DFT results

Within r²SCAN, MgAuZn [P63/mmc, #194] is found to have a states at Fermi level with spin-orbit coupling of 0.27 per eV per atom.
Within r2SCAN+rVV10 shifted to the HSE06 gap, ScInSnF6 [P3m1] is found to have a refractive index at 589 nm (across c) of 1.86 and a refractive index at 589 nm (along c) of 1.79.
Cs5S2F [C2/c] was studied in r2SCAN+rVV10, where its elastic constant (C44) equals 9.5 GPa, its elastic constant (C55) equals 8.7 GPa, its elastic constant (C66) equals 7.6 GPa, its elastic constant (C15) equals 1.2 GPa, its elastic constant (C25) equals -0.7 GPa and its elastic constant (C35) equals 1.6 GPa.
Ti2MoSi [P42/mmc] was studied in PET-OMAD-S (machine-learned potential), where its volume equals 14.6 Å³/atom.
Within r²SCAN, ScAgGe [P-62m] is found to have a bulk modulus of 103 GPa.
Within r²SCAN, Zr2N [P42/mnm, #136] is found to have a field gradient Vzz (Zr) of 8.76 ×10²¹ V/m², a field gradient's asymmetry (Zr) of 0.43, a quadrupole coupling size (Zr) of 37.3 MHz, a highest NQR line (Zr) of 10.8 MHz, a field gradient Vzz (N) of 0.15 ×10²¹ V/m² and a field gradient's asymmetry (N) of 0.56.
Li3CuO3 [P42/mnm] was studied in r²SCAN, where its energy above hull equals 0.0 meV/atom, its cohesive energy equals 4.08 eV/atom and its density equals 3.29 g/cm³. In experiments on it, the density is 3.17 g/cm³ (Li3AuO3 type, powder).
Within GGA-PBEsol, Ga2S3 [Imm2, #44] (remark: without LO-TO splitting) is found to have a top optical phonon of 392 cm-1. In experiments on Ga2S3 (Cc), the highest zone-centre phonon is 411 cm⁻¹ (powder, infrared spectroscopy).
Within GGA-PBEsol, Sc3CuNi2 [P4/mmm] is found to have a theoretical band gap of 0.00 eV.
TiMoAl [P63/mmc] was studied in PET-MAD-S 1.6 (machine-learned potential), where its elastic constant C44 equals 43.64 GPa, its Poisson's ratio (Hill average) equals 0.294, its longitudinal speed of sound in a polycrystal equals 6.442 km/s, its transverse speed of sound in a polycrystal equals 3.481 km/s and its elastic Debye temperature equals 462.9 K.
the MAX-phase Zr2InN (10-11) surface (top layer N, then In and, on the other side, top layer In, then Zr) was studied in r²SCAN, where its mean surface energy equals 1.59 J/m² and its mean tensile surface stress averaged over directions equals 1.0 N/m.
Within r²SCAN, cubic Nd2O3 is found to have an electronic permittivity of 3.98, a refractive index of 1.99, a birefringence of 0.000, a reflectance below the gap of 0.110 and an electronic polarisability of 10.3 Å³ per formula unit. In the lab, it shows a refractive index of 1.93 (6-coordinated Nd, at 589 nm, mean over crystal directions if anisotropic).
Within HSE06+SOC, electron transport in CuAu2InO6 [C2/c, #15] is found to have a Seebeck coefficient at 900 K (doping 1e+18 per cm³) of -744 μV/K, a Seebeck coefficient at 900 K (doping 1e+19 per cm³) of -545 μV/K, a Seebeck coefficient at 900 K (doping 1e+20 per cm³) of -347 μV/K and a Seebeck coefficient at 900 K (doping 1e+21 per cm³) of -149 μV/K.
SrFeGe [P4/nmm, #129] was studied in r2SCAN+rVV10, where its electrons per atom (filled shells, Fe 3d) equals 6.7, its band centre from the Fermi level (filled shells, Fe 3d) equals -2.60 eV, its electrons per atom (filled shells, Ge 4s) equals 1.6, its band centre from the Fermi level (filled shells, Ge 4s) equals -8.47 eV, its electrons per atom (filled shells, Ge 4p) equals 3.9 and its band centre from the Fermi level (filled shells, Ge 4p) equals -2.22 eV.
Within r2SCAN+rVV10, NbFeNiSi2 [I-4m2, #119] is found to have an energy of formation of -0.42 eV/atom.
InCmSe2 [R-3m] was studied in r2SCAN+rVV10, where its electron mass (in the ab plane) equals 0.60 m_e and its electron mass (along c) equals 2.4 m_e.
BaRuB [P4/nmm, #129] was studied in LDA, where its energy of formation equals -0.21 eV/atom.
Within r²SCAN, Co5Ir2 [C2/m, #12] is found to have a resistivity times mean free path along worst axis of 9.10 ×10⁻¹⁶ Ω m² and a spin polarisation of current of 1 %.
Within r2SCAN+rVV10 with HSE06 band edges, monolayer PbI2 on Cu(111) (remark: this method failed a lab check: a barrier's change between two contacts, against spectra) is found to have a hole barrier of 2.70 eV.
Within r²SCAN, Y6CuS5 [C2/m, #12] is found to have an elastic constant (C44) of 69.2 GPa, an elastic constant (C55) of 67.8 GPa, an elastic constant (C66) of 53.1 GPa, an elastic constant (C15) of -22.0 GPa, an elastic constant (C25) of 22.0 GPa and an elastic constant (C35) of -1.1 GPa.
AgGa3As2Se2 [P-4m2, #115] was studied in r²SCAN, where its vibrational free energy (50 K) equals 28 meV/atom, its vibrational free energy (100 K) equals 23 meV/atom, its vibrational free energy (200 K) equals 1 meV/atom, its vibrational free energy (298 K) equals -32 meV/atom, its vibrational free energy (600 K) equals -176 meV/atom and its vibrational free energy (1000 K) equals -427 meV/atom.
In2Si4O9 [P63/m, #176] was studied in HSE, where its theoretical least direct gap equals 3.32 eV and its theoretical band gap with spin-orbit coupling equals 3.25 eV.
Within SevenNet-l3i5 (machine-learned potential), Cd8Al [I4/mmm, #139] is found to have a lowest optical phonon at the zone centre (negative if imaginary) of 31.43 cm⁻¹.
Within r²SCAN, HgSn2Se2Te [P3m1] is found to have a volume of 27.5 Å³/atom.
Li3Ni5O10 [P1] was studied in r2SCAN+U, where its net moment equals 0.00 μB/atom.
Cu4Au2Al [I4/mmm, #139] was studied in r²SCAN, where its resistivity times mean free path along worst axis equals 12.7 ×10⁻¹⁶ Ω m².
La2MnTiO6 [P21/c] (at 300 K) was studied in r2SCAN+U, where its median free path (heat carriers) equals 44 nm, its median speed (heat carriers) equals 3.0 km/s and its median lifetime (heat carriers) equals 12 ps.
Within GGA-PBEsol, Zr3Rh2AuAl3 [P-62m] is found to have a phonon-limited resistivity at 300 K of 36.3 μΩ cm.
Within PBEsol+DMFT at 600 K with a fixed double counting, paramagnetic, Ni9Ge [P4/mmm] (double counting: fixed, bands: pbesol, kelvin: 600) is found to have a paramagnet's gap by DMFT of 0.0 eV, a mass enhancement by DMFT of 1.92, an electronic heat capacity coefficient γ by DMFT, per formula unit of 115.6 mJ/(mol K²), a paramagnet's largest lasting local moment along one axis by DMFT of 0.32 μB and a largest instantaneous local moment along one axis by DMFT of 1.05 μB.
Electron transport in CsAuSe3 [C2/c, #15] was studied in HSE06+SOC, where its highest power factor over relaxation time (with a coefficient of at least 100 microvolt per K, 300 K) equals 2.7 ×10¹⁰ W/(m K² s) and its highest power factor over relaxation time (with a coefficient of at least 100 microvolt per K, 600 K) equals 19 ×10¹⁰ W/(m K² s).
Within r2SCAN+U, MnPtIrO6 [P-31c, #163] is found to have a states at the Fermi level of 0.26 per eV per atom.
A Ca interstitial (Ca_i) in Ca3WO6 [P21/c, #14] was studied in HSE (remark: further charges may be stable), where its emission width at 300 K (hole capture at charge +1) equals 0.70 eV.